RPBE run on NaCrSi2O6 [C2/c] finished: compression modulus = 111 GPa [lab value: bulk modulus 127.5 GPa (single crystal, single-crystal X-ray P-V data to 9.28 GPa)]
r2SCAN run on GeNb3S6 [P6322, No. 182] finished: compression modulus = 68 GPa
r²SCAN+rVV10 run on Cu3SI [Pnma, No. 62] finished: compression modulus = 61 GPa
r2SCAN run on intermetallic Tb2Ni2Sn [P4/mbm, No. 127] finished: compression modulus = 93 GPa
r2SCAN run on calcium palladium arsenide Ca2Pd2As [Immm, No. 71] finished: compression modulus = 78 GPa
MACE-MPA-0+D3(BJ) (machine-learned potential) run on Hg2SeS [P1, No. 1] finished: compression modulus = 27 GPa
PBEsol run on intermetallic Lu2CoNi3 [R-3m, No. 166] finished: compression modulus = 149 GPa
r²SCAN+rVV10 run on SrY5Te6 [C2/m] finished: compression modulus = 62 GPa
r²SCAN+rVV10 run on La2GeS5 [P21/c, No. 14] finished: compression modulus = 60 GPa
r2SCAN run on intermetallic Y3Mg3PdAg2 [P-62m, No. 189] finished: compression modulus = 66 GPa
r2SCAN run on AuSiP [R3m, No. 160] finished: compression modulus = 87 GPa
r²SCAN+U run on VWO5 [Pmn21] finished: compression modulus = 130 GPa